Formula & Symmetry & System & Functional & Remark & Result & experiment \\
\hline
RbTaO$_{2}$(OH)$_{2}$ & P31m & - & GGA-PBEsol & - & formation energy from the elements -2.07 eV per atom & - \\
Ta-Mo-Pt compound TaMo$_{2}$Pt & P4$_{2}$/mmc & - & GGA-PBEsol & - & elastic constant C$_{33}$ 485.4 GPa; elastic constant C$_{44}$ 57.58 GPa; Poisson's ratio (Voigt–Reuss–Hill average) 0.339; longitudinal sound speed in the polycrystalline material 5.192 km/s; shear sound speed (polycrystalline) 2.564 km/s; elastic-constant Debye temperature T$_{D}$ 341.6 K & - \\
molybdenum tantalum selenide (MoTaSe$_{4}$) & - & 2D sheet & rev-vdW-DF2 & - & D(E) averaged from about 0.2 eV below to about 0.2 eV above E$_{F}$ 0.579 states/eV per atom & - \\
AlGeF$_{5}$ & P2$_{1}$ & - & r2SCAN, an upper bound & - & E$_{nonpolar}$ − E$_{polar}$ -2.9 meV per atom; polarisation reversal barrier 50.7 meV per atom & - \\
rubidium sodium iron oxide (RbNaFe$_{2}$O$_{4}$) & Pc & - & r²SCAN & - & maximum on-site magnetic moment 3.50 Bohr magnetons; magnetisation μ$_{0M}$ 0.00 T; ferromagnetic stabilization energy relative to the lowest competing magnetic order -436 meV per magnetic atom & - \\
ScNbAs2 & P63/mmc & - & r²SCAN & - & crystallographic density D$_{x}$ 6.20 g/cm³; signed distance to the hull of all other phases (positive above) 89 meV per atom; atomisation energy per atom 5.15 eV per atom; N(E$_{F}$) 0.08 per eV per atom & - \\
Re5Os2B4 & R-3m & - & r²SCAN & - & formation energy from the elements -0.21 eV per atom & - \\
Sc2Mg2Rh7P6 & Pn-3m & - & r²SCAN & - & crystallographic density D$_{x}$ 7.05 g/cm³; signed distance to the hull of all other phases (positive above) 23 meV per atom; atomisation energy per atom 5.13 eV per atom; N(E$_{F}$) 0.31 per eV per atom & - \\
strontium chromium osmium oxide (Sr$_{2}$CrOsO$_{6}$) & R$\bar{3}$ & transition: Curie & r2SCAN linear response, Monte Carlo & - & Curie temperature from linear response 568 K & Curie temperature 725 K \\
ferroelectric LiNbO$_{3}$(11$\bar{2}$0) slab & R3c & 5.1 Å thick layer & HSE06@PBE & - & surface electron affinity χ 2.01 eV & LiNbO3 (R3c): surface electron affinity 1.5 eV \\
TlInCl2 & P21/m & - & r2SCAN+rVV10 & - & average volume per atom 28.9 Å³/atom & - \\
potassium lithium telluride (KLiTe) & P4/nmm & 2 GPa & vdW-DF-C09 & - & theoretical bandgap 2.92 eV & - \\
Tl$_{4}$Ni$_{7}$(PO$_{4}$)$_{6}$ & Cm & - & r2SCAN+U & - & crystallographic density D$_{x}$ 5.96 g/cm³; signed distance to the hull of all other phases (positive above) 5 meV per atom & - \\
Si$_{2}$Se$_{3}$F$_{2}$ & Pmn2$_{1}$ & - & r2SCAN+rVV10 & - & magnetic moment 0.00 μ_B/atom & - \\
scandium aluminum carbide (ScAlC) & Cmcm & - & PBEsol with the coupling to phonons & - & γ 1.04 mJ/(mol K²) & - \\
AlMoO4 & C2/m & - & LDA, of the electrons alone & - & refractive index n 2.567; optical birefringence 0.679 & - \\
AuCu3-type YIn$_{3}$ & - & - & r²SCAN & - & lowest zone-center optical phonon frequency (negative if imaginary) 91.44 cm-1; λ$_{ep}$ 0.497; electron mean free path at 300 K 9.418 nm & - \\
indium iron oxide (InFe$_{3}$O$_{6}$) & R3 & - & GGA-PBEsol & - & largest atomic spin magnetic moment 3.538 Bohr magnetons & - \\
molybdenum rhenium aluminum boride (MoRe$_{3}$Al$_{2}$B$_{4}$) & Amm2 & - & r²SCAN & - & magnetic moment 0.00 μ_B/atom & - \\
BN & P63/mmc & - & GGA-PBEsol & - & average volume per atom 5.3 Å³/atom & BN (F-43m): volume 5.91 Å³/atom (diffraction) \\
zirconium titanium arsenide (ZrTiAs$_{2}$) & P6$_{3}$mc & - & r²SCAN & - & formation energy from the elements -1.19 eV per atom & - \\
molybdenum silicide (MoSi) & P2$_{1}$3 & Si-site Ga, 6.25% Ga-doped & r²SCAN & doubtful: the average over energy may be far from the value at the Fermi level itself, and can even change the other way & D(E) averaged from about 0.4 eV below to about 0.4 eV above E$_{F}$ 0.610 states/eV per atom & - \\
cesium manganese sulfide (CsMn$_{3}$S$_{4}$) & P2 & - & r²SCAN & - & crystallographic density D$_{x}$ 3.03 g/cm³; signed distance to the hull of all other phases (positive above) 78 meV per atom; atomisation energy per atom 3.88 eV per atom; N(E$_{F}$) 0.43 per eV per atom & - \\
Si$_{2}$GeSn & P$\bar{4}$m2 & biaxially strained by +2% in the (001) plane, cell otherwise fixed & GFN1-xTB (tight binding) & - & strain energy per atom 9.609 meV per atom; mean biaxial stress (tension positive) 2.914 GPa & - \\
calcium zinc manganese oxide (Ca$_{3}$ZnMnO$_{6}$) & R$\bar{3}$c & - & r²SCAN & - & formation energy from the elements -2.68 eV per atom & - \\
barium cadmium zinc oxide (Ba$_{5}$Cd$_{4}$Zn$_{6}$O$_{15}$) & Immm & - & HSE & - & theoretical bandgap 2.20 eV & - \\
tungsten technetium phosphide (W$_{4}$TcP$_{5}$) & P$\bar{6}$m2 & - & r²SCAN & - & magnetic moment 0.00 μ_B/atom & - \\
strontium protactinium oxide (SrPa$_{2}$O$_{6}$) & P$\bar{3}$m1 & - & HSE & - & average volume per atom 13.9 Å³/atom & - \\
Mn & Im$\bar{3}$m & - & PW91 & not the ground state & theoretical bandgap 0.00 eV & Mn (β, P4132): band gap 0 eV (metallic, no gap) \\
L12 VIr$_{3}$ & - & - & optB88-vdW & - & D(E) averaged from about 0.2 eV below to about 0.2 eV above E$_{F}$ 0.564 states/eV per atom; mean carrier speed at the Fermi energy 4.751 10⁵ m/s & - \\
MgZnO2 & Pmmn & -1% biaxial strain in the (010) plane & GGA-PBEsol & - & total (electronic + ionic) dielectric constant 15.6 & - \\
rubidium lead chloride (Rb$_{2}$PbCl$_{6}$) & Fm$\bar{3}$m & - & r²SCAN & - & formation energy from the elements -1.55 eV per atom & formation enthalpy -1293 kJ/mol (single crystal, 298 K) \\